DFT results

compound & symmetry & system & observed & functional & remark & result \\
\hline
TiPd2Zn & I4/mmm, no. 139 & - & - & r2SCAN & - & V/N 15 Å³ per atom \\
ZrSeTe & P63mc, no. 186 & sheet, 1 layer & - & r²SCAN+D3(BJ) & - & cleaving energy 0.3 J m-2 \\
CsRbCa2Sb2 & P4mm, no. 99 & - & - & PBE0 & - & V/N 43 Å³ per atom \\
TiNbMoSb2Te5 & Cm & - & - & r²SCAN+rVV10 & - & theoretical density 7.97 g/cm3; E_hull (compound itself excluded from the hull) 67 meV/atom; energy of cohesion 4.00 eV per atom \\
β-Ga2O3(100)–Pt3In interface & - & - & - & r2SCAN & - & γ_int 1.58 J m-2 \\
Y4BBr6 & C2/c, no. 15 & - & volume = 27.70 Å³/atom (diffraction) & r²SCAN+rVV10 & - & V/N 28 Å³ per atom \\
Rb2SnCl4Br2 & I4/mmm, no. 139 & - & - & AM05 & doubtful & directional harmonic mean hole mass ⟨1/mh*⟩⁻¹ 1.314 mₑ \\
Zr3ZnB & Cmcm, no. 63 & - & - & r2SCAN & - & theoretical density 6.27 g/cm3; E_hull (compound itself excluded from the hull) 77 meV/atom; energy of cohesion 5.31 eV per atom; DOS at the Fermi level 0.66 per eV per atom \\